tetraindium tritelluride [Pnnm] | BEEF-vdW | mean atomic volume 35 Å³ per atom [experiment: volume 31.62 Å³/atom (diffraction)]
Ca2LaPt2 [P21/m] | r2SCAN | elastic modulus c46 -3.8 GPa
FeO6TaTi [P4_2nm] | r2SCAN+U | average spin moment per Fe atom including induced moments 5 Bohr magnetons
Na2RaSi2O6 [P21] | r2SCAN | energy above the convex hull 5 meV atom⁻¹ | crystal binding energy relative to isolated atoms 5.56 eV per atom | volumetric mass density 4.40 g/cm³ | formation energy E_f calculated with spin–orbit coupling (SOC) -2.829 eV per atom
AgLaSrTe3 [Pnma] | r2SCAN+rVV10 | shortest Ag–Te distance 2.79 angstrom | shortest La–Te distance 3.20 angstrom | shortest Sr–Te distance 3.36 angstrom
Ge3SSc8Te4 [R-3m] | r2SCAN | mean atomic volume 23 Å³ per atom
B2Ir5Mg2Ni [P4/mbm], (310) surface, top layer Mg, then Mg and B | r2SCAN | WF 4.8 eV
Ca2O7Pt2 [Fd-3m] | HSE06 | theoretical band gap Eg 0.0 eV
Pd2Zn [P-3m1] | r2SCAN | principal EFG component Vzz at the Zn site 1.18 ×10²¹ V/m² | zinc electric field gradient (EFG) asymmetry parameter 0.00 | magnitude of e²qQ/h at the Zn site 3.49 MHz | highest nuclear quadrupole resonance frequency of zinc 1.05 MHz
Nb3Ir [Pm-3n], (110) surface, ending in half a plane of Nb over Nb and Ir | r2SCAN | WF 4.0 eV
Al4CoIr2 [R-3m] | r2SCAN | theoretical E_gap with SO coupling 0.00 eV
interfacial Se_Si in the C49-TiSi2(131)/Si(111) contact, 0.65×10¹⁴/cm² | r2SCAN (remark: a nearly equal site gives another shift; an idealized interface; this method failed its lab check) | electron barrier change due to interface doping, ΦBn(doped) − ΦBn(clean) -0.18 eV
C16H17NO2 [P-1] | r2SCAN+rVV10 | mean atoms-in-molecules (AIM) charge on C 0.18 e | mean atoms-in-molecules (AIM) charge on H 0.04 e | mean atoms-in-molecules (AIM) charge on O -1.20 e | mean atoms-in-molecules (AIM) charge on N -1.30 e
hexagonal MoP (10-10)/orthorhombic Bi2Al4O9 (100) interface | r2SCAN+rVV10 (remark: this method failed a lab check: work of separation) | work of separation per unit area 0.22 J/m2
alpha-Rb2Te [Pnma] | r2SCAN+rVV10 | B0 13 GPa
KN7P4 [Pnma], at a temperature of 300 K | r2SCAN | ω at 50% κph accumulation (100 nm grains) 164 cm^-1 | ω at 90% κph accumulation (100 nm grains) 426 cm^-1